First-principles data

HSE06 hybrid DFT predicts that Na₄U₃S₈ (space group R3̄m, rhombohedral) has a calculated direct band gap of 2.32 eV.
HSE06 hybrid DFT gives FeAsO₄ (space group P6₄22, hexagonal) a calculated direct band gap of 4.51 eV.
HSE06 hybrid DFT gives NaLiPb2Br6 (space group R3) a calculated direct band gap of 4.19 eV, a calculated Eg (with SOC) of 3.07 eV and a calculated spin-orbit-corrected direct band-gap energy of 3.10 eV.
r2SCANh gives mohite (Cu₂SnS₃) a calculated direct band gap of 0.55 eV.
HSE06 hybrid DFT predicts that Na₄Au₂SbP (space group Amm2, orthorhombic) has a calculated direct band gap of 0.75 eV, a calculated Eg (with SOC) of 0.61 eV and a calculated spin-orbit-corrected direct band-gap energy of 0.65 eV.
r2SCAN+rVV10 predicts that K₃Sm₂TbTe₆ (space group C2/m, monoclinic) (remark: 4f levels left out) has a calculated direct band gap of 2.10 eV, a calculated Eg (with SOC) of 1.21 eV and a calculated spin-orbit-corrected direct band-gap energy of 1.98 eV.
HSE06 hybrid DFT gives C₁₂H₁₀N₂O₅Pb (space group Cc, monoclinic) a calculated direct band gap of 4.16 eV, a calculated Eg (with SOC) of 4.11 eV and a calculated spin-orbit-corrected direct band-gap energy of 4.12 eV.
HSE06 hybrid DFT gives C₂₁H₂₅NO₆ (space group P1, triclinic) a calculated direct band gap of 4.35 eV and a calculated Eg (with SOC) of 4.35 eV.
HSE06 hybrid DFT gives CdIn3O5F (space group I212121) a calculated direct band gap of 2.07 eV and a calculated Eg (with SOC) of 2.07 eV.
HSE06 hybrid DFT predicts that LiReO₄ (space group P1̄, triclinic) has a calculated direct band gap of 5.74 eV.
HSE06 hybrid DFT gives Na2Pb3ThS6 (space group C2/m) a calculated direct band gap of 2.66 eV, a calculated Eg (with SOC) of 2.27 eV and a calculated spin-orbit-corrected direct band-gap energy of 2.27 eV.
HSE06 hybrid DFT gives Ba₂HCl₃ (space group Ibam, orthorhombic) a calculated direct band gap of 5.42 eV and a calculated Eg (with SOC) of 5.23 eV.
HSE06 hybrid DFT gives GdBiI6 (space group C2) a calculated direct band gap of 3.63 eV and a calculated Eg (with SOC) of 2.91 eV.
HSE06 hybrid DFT gives RbTlAg2Cl4 (space group I222) a calculated direct band gap of 3.62 eV, a calculated Eg (with SOC) of 2.95 eV and a calculated spin-orbit-corrected direct band-gap energy of 3.47 eV.
HSE06 hybrid DFT gives LiBaYO3 (space group Cmcm) a calculated direct band gap of 4.74 eV and a calculated Eg (with SOC) of 4.53 eV.
r2SCAN+rVV10 gives Rb3Ce2AcS6 (space group C2/m) a calculated direct band gap of 1.00 eV and a calculated Eg (with SOC) of 0.96 eV.
HSE06 hybrid DFT gives CoUO4 (space group Imma) a calculated direct band gap of 2.87 eV and a calculated Eg (with SOC) of 2.62 eV.
HSE06 hybrid DFT gives C₁₈H₁₆O₆ (space group P1̄, triclinic) a calculated direct band gap of 2.48 eV and a calculated Eg (with SOC) of 2.12 eV.
HSE06 hybrid DFT gives C₄H₉Br₃FMnN (space group P2₁, monoclinic) a calculated direct band gap of 5.06 eV.
HSE06 hybrid DFT predicts that Zn2AsI (space group I-42d) has a calculated direct band gap of 2.24 eV and a calculated Eg (with SOC) of 2.04 eV.
HSE06 hybrid DFT predicts that La₃YTe₆ (space group Pnnm, orthorhombic) has a calculated direct band gap of 0.49 eV, a calculated Eg (with SOC) of 0.29 eV and a calculated spin-orbit-corrected direct band-gap energy of 0.29 eV.
Experimentally, HfGeTe4 (Cmc21) has an optical gap of 0.6 eV (assuming an indirect gap, at room temperature, from a Tauc plot of absorption). GW (G0W0@r2SCAN) gives HfGeTe4 (space group Cmc21) a calculated direct band gap of 0.93 eV, a spectral weight of the quasiparticle peak at the VBM of 0.76, a QP renormalization factor Z_CBM of 0.76, a calculated Eg (with SOC) of 0.74 eV and a calculated spin-orbit-corrected direct band-gap energy of 0.82 eV.
HSE06 hybrid DFT gives Ba2Ag5AmS6 (space group C2/m) a calculated direct band gap of 1.58 eV.
r2SCAN+rVV10 predicts that Cs₃Sn₂Br₄Cl₃ (space group Immm, orthorhombic) has a calculated direct band gap of 1.09 eV and a calculated Eg (with SOC) of 0.96 eV.
r2SCAN meta-GGA predicts that Lu₂TiO₅ (space group P2₁/c, monoclinic) (without spin polarization) has a calculated direct band gap of 3.05 eV.
HSE06 hybrid DFT gives Rb₃Rh₂O₄ (space group Cmcm, orthorhombic) a calculated direct band gap of 1.58 eV.
r2SCAN+U gives TiRuO4 (space group P21/c) a calculated direct band gap of 0.41 eV.
HSE06 hybrid DFT gives BaAlBrCl₄ (space group C2/m, monoclinic) a calculated direct band gap of 5.37 eV and a calculated Eg (with SOC) of 5.29 eV.
HSE06 hybrid DFT predicts that LiCu₃Ti₂O₆ (space group C2/m, monoclinic) has a calculated direct band gap of 2.54 eV.